Computed values

Q: What does r2SCAN+rVV10 give for Ca6Te5Se in C2/m?
A: The electron effective mass along b is 0.38 mₑ and the effective mass of electrons in the plane perpendicular to that direction is 0.37 mₑ.

Q: What does r2SCAN give for NaZn(CO3)(OH) in Pc (at 300 K)?
A: The κL along b is 1.1 W m⁻¹ K⁻¹ and the κL,c is 1.4 W m⁻¹ K⁻¹.

Q: What does r2SCAN give for CrCoH in Pmma?
A: The Cr 3d contribution to N(EF) in states per eV per Cr atom is 0.31, the Co 3d contribution to N(EF) in states per eV per Co atom is 0.53 and the H 1s contribution to N(EF) in states per eV per H atom is 0.007.

Q: What does r2SCAN give for AgAuNiRhMg4 in P3m1 (3 + 3 superlattice)?
A: The cell volume per atom is 15.9 A^3/atom.

Task: estimate the r2SCAN+rVV10 result for LaKSe2 in R-3m.
Answer: formation energy per atom -2.10 eV/atom

Q: What does r2SCAN+rVV10 and r2SCAN give for Ba2Ca2SbAsO in I4mm?
A: The phonon frequency ω of the mode with the highest Raman intensity is 116 cm^-1, the percent of the area under the Raman spectrum due to the strongest band is 51, the absolute Raman efficiency of the dominant peak is 1300 ×10⁻⁹ per cm per sr, the Raman scattering efficiency dS/dΩ summed over all modes is 2600 ×10⁻⁹ per cm per sr and the average high-frequency dielectric constant ε∞ is 7.78.

Task: estimate the r2SCAN result for Pb4GaRb3 in Pmmn.
Answer: cell volume per atom 41.0 A^3/atom

Q: What does HSE06 give for a boron-vacancy complex in Ge (remark: another spin is within 0.1 eV)?
A: The μ_spin(q = -1) is 0 μ_B.

Task: estimate the HSE06 result for PtSiS in Pca21.
Answer: formation energy per atom -0.85 eV/atom

Q: What does r2SCAN give for W3V8Nb in P3m1?
A: The DOS at EF is 0.54 per eV per atom.

Task: estimate the r2SCAN+rVV10 result for K2LaHoS4 in P2/m.
Answer: electron effective mass at 3° from the a axis 0.57 mₑ, electron effective mass along b 0.60 mₑ and electron effective mass at 3° from the normal to the ab plane 0.81 mₑ

In experiments on InNi2 (P63/mmc), the volume is 12.97 Å³/atom (diffraction).
Q: What does r2SCAN+rVV10 give for InNi2 in Fd-3m?
A: The cell volume per atom is 13.4 A^3/atom.

Q: What does r2SCAN give for Hf3CaN4 in R-3m?
A: The incompressibility is 225 GPa.

Q: What does r2SCAN give for GaInSc6 in P4/mmm?
A: The cell volume per atom is 22.1 A^3/atom.

Task: estimate the r2SCAN+rVV10 with HSE06 band edges result for Te vacancy in In2TeSe4 in I4/m (in the growth that favours it most).
Answer: formation energy E_f of the defect with charge +2 for a Fermi level at the top of the valence band 0.99 eV, formation energy E_f of the defect with charge 0 for a Fermi level at the top of the valence band 1.73 eV and formation energy E_f of the defect with charge -2 for a Fermi level at the top of the valence band 3.28 eV

Q: What does BEEF-vdW give for Ba5AuZn4 in P4/mmm (+1.5% uniaxial strain along [100])?
A: The calculated energy gap is 0.00 eV.

Q: What does r2SCAN give for BiAgLi2F6 in R3?
A: The me* is 0.85 mₑ.

Q: What does r2SCAN give for Mo2LaTlO8 (123) in I-4 (remark: perhaps lowered by a distortion)?
A: The surface energy per unit area is 0.43 J/m².

Task: estimate the r2SCAN shifted to the HSE06 gap result for NpBeBaS4 in P2_1/m.
Answer: calculated optical absorption onset relative to Eg 0.02 eV, energy at which direct absorption first reaches 10 per micrometre 1.65 eV, direct absorption coefficient at 589 nm 9.7 per μm and ideal PCE at 0.5 μm absorber thickness (direct transitions only) 32.8 %

Q: What does r2SCAN give for Re2O7 in P21/c?
A: The net magnetic moment μ is 0.00 μB/atom.

Task: estimate the G0W0+BSE result for PtCsO6I in P312.
Answer: lowest optically allowed excitonic transition energy 3.320 eV

Task: estimate the r2SCAN+rVV10 result for HgAsF7 in P2_1/c.
Answer: energy above hull (E_hull) 0.0 meV atom⁻¹, cohesion energy 3.22 eV/atom, volumetric mass density 5.39 g/cm^3 and DFT+SOC formation energy -2.099 eV/atom

Task: estimate the r2SCAN result for NbInS2 in P6_3/mmc.
Answer: intraband plasma frequency 2.39 eV, r.m.s. Fermi speed 3.38 ×10⁵ m/s, product of resistivity and mean free path 33.1 ×10⁻¹⁶ Ω m², plasma frequency along the direction where it is lowest 2.01 eV, largest principal plasma frequency 2.56 eV and resistivity–mean free path product along the best axis 27.8 ×10⁻¹⁶ Ω m²

In experiments on Cs2ZrBr6 (Fm-3m), the optical gap is 3.76 eV (nanostructure, UV-visible absorption onset).
Q: What does HSE06 give for vacancy-ordered double perovskite Cs2ZrBr6 in Fm-3m?
A: The calculated energy gap is 4.03 eV.